First-principles data

Calculations on a neutral vacancy on the Si sublattice in As4 Cd1 Si2 Zn1 (space group I$\bar{4}$) (Wyckoff position 2d at (0, 0.5, 0.75), in the Si-rich limit) with r²SCAN (remark: ends as another defect, in which one As atom has moved into the empty site) yield a formation energy of 2.23 eV.
Calculations on O5 Sn1 Zn3 (space group Pmma) with r²SCAN+rVV10 yield a mass per unit volume of 6.14 g cm⁻³, an energy relative to the most stable decomposition products of 87 meV atom⁻¹ and a crystal binding energy relative to isolated atoms of 4.20 eV per atom.
With r²SCAN, we obtain for Li4 Pa1 S5 (space group I4/m) a net magnetization of 0.10 Bohr magnetons per atom.
With r²SCAN, we obtain for Ga4 Ge1 Pd3 Sr2 (space group P$\bar{4}$m2) an average Sr Bader charge of 1.40 e, an average Pd Bader charge of -0.95 e, an average Ga Bader charge of 0.14 e and an average Ge Bader charge of -0.49 e.
Calculations on F1 Te1 Y1 (space group P6$_{3}$/mmc) with r²SCANh yield a theoretical minimum direct band gap of 1.889 eV.
With r²SCAN, we obtain for Fe1 Nb1 Ti2 (space group P4/mmm) a g(E$_{F}$) of 0.71 per eV per atom.
With r²SCAN, we obtain for Cu1 In1 O8 W2 (space group C2/c) (at a temperature of 600 K) a Λ$_{median}$ of heat-carrying phonons of 7.6 nm, a median phonon group velocity (heat-carrying modes) of 2.3 km/s and a median lifetime of the phonons responsible for heat conduction of 3.3 ps.
Calculations on NiIrSe4 (space group P2/m) with r²SCAN+rVV10 yield a N(E$_{F}$) including spin-orbit coupling of 0.33 per eV per atom.
Calculations on LaOS (space group Cmce) with r²SCAN yield an electron polaron coupling constant α of 2.28, an electron-polaron binding energy E$_{b}$ of 108 meV, an electron polaron effective mass of 1.4 m0, a hole–LO-phonon Fröhlich coupling α$_{h}$ of 2.37, a stabilisation energy of the hole polaron of 113 meV and a mean longitudinal optical phonon energy of 46 meV.
Calculations on SrMgAu10 (space group Pmmm) with r²SCAN yield a real part ε$_{1}$ of the complex permittivity for 633 nm light of -8.4 and an imaginary part of the dielectric function at 633 nm of 12.
With r²SCAN+rVV10, we obtain for Cd1 In4 Mn1 Se8 (space group P$\bar{4}$) an energy above the ground-state hull of 2 meV atom⁻¹, a crystal binding energy relative to isolated atoms of 3.38 eV per atom and a mass per unit volume of 5.31 g cm⁻³.
With r²SCAN+rVV10, we obtain for Rh2 Sb2 Sn1 (space group P6$_{3}$/mmc) a volume of 20.5 Å3/atom.
Calculations on alpha-Mg3Bi2 (space group P-3m1) with r²SCAN+rVV10 yield a stiffness matrix element C$_{11}$ of 72.2 GPa, a stiffness matrix element C$_{12}$ of 36.2 GPa, a stiffness matrix element C$_{13}$ of 21.0 GPa, a stiffness matrix element C$_{33}$ of 80.0 GPa, a stiffness matrix element C$_{44}$ of 16.0 GPa and a stiffness matrix element C$_{14}$ of -5.3 GPa.
Calculations on Ga1 Lu1 O4 Zn1 (space group P2/m) with HSE yield a theoretical min. direct gap of 4.11 eV.
Calculations on hole-type charge carriers in O1 S1 Sb2 Se1 (space group C2/m) with HSE06+SOC yield a maximum power factor divided by relaxation time at 300 K of 13 ×10¹⁰ W/(m K² s), a maximum power factor divided by relaxation time at 600 K of 25 ×10¹⁰ W/(m K² s) and a maximum power factor divided by relaxation time at 900 K of 34 ×10¹⁰ W/(m K² s).
Calculations on Ti substituting for Cr in C11b Cr2Al (space group I4/mmm) (1 in 18) with HSE yield a D(E) averaged from about 0.4 eV below to about 0.4 eV above E$_{F}$ of 0.451 states/eV per atom.
Calculations on Cl1 O1 V1 (space group Pmmn) with r²SCAN yield a volume of 17.0 Å3/atom. As measured, it has a volume of 16.44 Å³/atom (diffraction).
With r²SCAN, we obtain for Ag1 Al1 Ge1 O4 (space group I$\bar{4}$) a pressure derivative of the band gap of -18.2 meV/GPa, a theoretical bandgap volume deformation potential α$_{V}$ of 1.43 eV, a theoretical direct-gap volume deformation potential a$_{V}$ of 0.36 eV and a modulus of hydrostatic compression of 78.5 GPa.
Calculations on K1 O6 Sc1 Se2 (space group Pnma) with r²SCAN yield a magnitude of the Sc quadrupole coupling constant of 4.11 MHz and a Sc NQR frequency ν$_{NQR}$ (highest line) of 0.820 MHz.
With r²SCAN, we obtain for the (001) facet of Al1 Cu1 Se4 Zn2 (space group I$\bar{4}$2m) (outermost layer a half-occupied layer of Zn, subsurface 2 Se, from the bulk band edges) a surface ionization potential (IP) of 5.08 eV.
With r²SCAN, we obtain for BaNiRhSb2 (space group I-4m2) a bare Drude plasma energy of 4.08 eV, a lowest principal unscreened plasma frequency of 3.69 eV, a lowest plasmon energy of 12.40 eV, a Q$_{LSP}$ (−ε′/ε″) at 633 nm of 0.06, a fraction of incident sunlight absorbed by an opaque specimen of 48 % and a daylight transmission at 10 nm thickness of 42 %.
Calculations on N1 O1 Sb1 Th2 (space group I$\bar{4}$m2) with r²SCAN+rVV10 yield a net magnetization of 0.00 Bohr magnetons per atom.
Calculations on K4 S8 Sc3 U1 (space group R$\bar{3}$m) with r²SCAN yield a magnetization of 0.091 T and a degree of spin polarisation at the Fermi energy of 91 %.
With HISS, we obtain for Sc4 Zr1 (space group I4/m) a theoretical band-gap energy of 0.00 eV.
Calculations on Cs3 O8 Ta1 (space group I$\bar{4}$2m) with r²SCAN yield a largest linear electro-optic coefficient of 1.56 pm/V, a maximum electro-optic figure of merit n³r of 7.09 pm/V and a maximum electro-optic figure of merit n³r/ε (ε along the field) of 0.74 pm/V.
With r²SCAN, we obtain for Ag2 Cd1 S3 Si1 Te1 (space group Cm) a vibrational free energy F$_{vib}$ at T = 50 K of 32 meV atom⁻¹, a vibrational free energy F$_{vib}$ at T = 100 K of 26 meV atom⁻¹, a vibrational free energy F$_{vib}$ at T = 200 K of 2 meV atom⁻¹, a vibrational free energy F$_{vib}$ at T = 298 K of -32 meV atom⁻¹, a vibrational free energy F$_{vib}$ at T = 600 K of -179 meV atom⁻¹ and a vibrational free energy F$_{vib}$ at T = 1000 K of -433 meV atom⁻¹.
With r²SCAN, we obtain for Mn2 P1 (space group Pnma) an EFG tensor eigenvalue V$_{zz}$ for P of 2.89 ×10²¹ V/m² and an asymmetry parameter of the electric field gradient at P of 0.69.
Calculations on Ge3 Mn5 (space group P6$_{3}$/mcm) with r²SCAN+DMFT at 600 K with a fixed double counting yield a magnetic-ion character at the poorer band edge in DMFT, set to 0 if gapless or if a wide band determines the gap of 0.00 %.
With r²SCAN with HSE06 band edges, we obtain for a vacancy on the Si sublattice in As1 P1 Si1 Zn1 (space group I2$_{1}$2$_{1}$2$_{1}$) (in the growth environment that most promotes this defect) (remark: further charges may be stable) a formation energy in the -4 charge state with the Fermi level at the valence band maximum of 8.45 eV.
With r²SCAN+rVV10 with HSE06 band edges, we obtain for cubic Al (100) deposited on tetragonal TlInTe$_{2}$ (100), coincidence cell 3 (remark: this method failed a lab check: a barrier's change between two metals on one substrate) an E$_{c}$ − E$_{F}$ at the interface of 0.227 eV and an E$_{F}$ − E$_{v}$ at the interface of 0.686 eV.
Calculations on Ca1 Cu3 O4 (space group Cmmm) (uniaxial strain ∥ [010]: -1%) with MACE-MPA-0 (machine-learned potential) yield an energy difference ΔE with respect to the unstrained lattice of 1.060 meV atom⁻¹ and a longitudinal stress in uniaxial tension (+) or compression (−) of -2.758 GPa.
Calculations on Au8 Cr1 (space group I4/mmm) with r²SCAN yield a magnetization of 0.34 T and a degree of spin polarisation at the Fermi energy of -18 %.